First-principles data

Calculations on VBiCa2O6 in Cmc21 with r²SCAN yield a bulk modulus of 69 GPa.

With r²SCAN, we obtain for Ti6Ni16Si7 in Fm-3m a bulk modulus of 215 GPa.

With EAM (force field), we obtain for Ni3Pd3Fe2 in Pmmm a bulk modulus of 153 GPa.

With LDA, we obtain for Ga3Co2 in P-3m1 a bulk modulus of 171 GPa.

Calculations on Cd2SrF6 in P-31m with PET-MAD-S 1.6+D3(BJ) (machine-learned potential) yield a bulk modulus of 60 GPa.

With r2SCAN+rVV10, we obtain for C9H6S2 in P-1 a bulk modulus of 12 GPa.

Calculations on Mg4Ag5Bi in P4/mmm with r²SCAN yield a bulk modulus of 69 GPa.

Calculations on Mn2Fe3SbP6O24 in R3 with r2SCAN+U yield a bulk modulus of 138 GPa.

With r²SCAN, we obtain for Dy3CuO in Cmcm a bulk modulus of 86 GPa.

Calculations on CrSi2 in Fddd with r²SCAN yield a bulk modulus of 216 GPa. Experiment gives CrSi2 (P6222) a bulk modulus of 172 GPa (single crystal).

Calculations on Fe2Sr2OS2F2 in I4/mmm with r²SCAN yield a bulk modulus of 80 GPa.

Calculations on FeNiAs in Pm with r²SCAN yield a bulk modulus of 140 GPa.

Calculations on Al5PtY in P4/mmm with r²SCAN yield a bulk modulus of 102 GPa.

Calculations on DyPtSi in Pnma with r²SCAN yield a bulk modulus of 142 GPa.

With r²SCAN, we obtain for PdY4S3 in Cmmm a bulk modulus of 87 GPa.

With r²SCAN, we obtain for Ir2MnHf in P4/mmm a bulk modulus of 220 GPa.

Calculations on MgBa2Se2F2 in P-4m2 (lattice parameters set to Ba2CdSe2F2 values) with GGA-PBEsol yield a bulk modulus of 46 GPa.

With SevenNet-0 (machine-learned potential), we obtain for KHBr2 in I4/mcm a bulk modulus of 8 GPa.

Calculations on CrAl4 in Im-3m with GGA-PBEsol yield a bulk modulus of 94 GPa.

Calculations on Na5Ge2 in R-3m with GGA-PBEsol yield a bulk modulus of 20 GPa.

Calculations on Ba2Pd6SiSb in R-3m with r²SCAN yield a bulk modulus of 85 GPa.

Calculations on Nb3Ta2C2N3 in P-6m2 with GGA-PBEsol yield a bulk modulus of 323 GPa.

With r2SCAN+U, we obtain for V2Mn3Ca2Ba7O20 in R-3m a bulk modulus of 96 GPa.

Calculations on Ir2KO4 in R-3m with r²SCAN yield a bulk modulus of 86 GPa.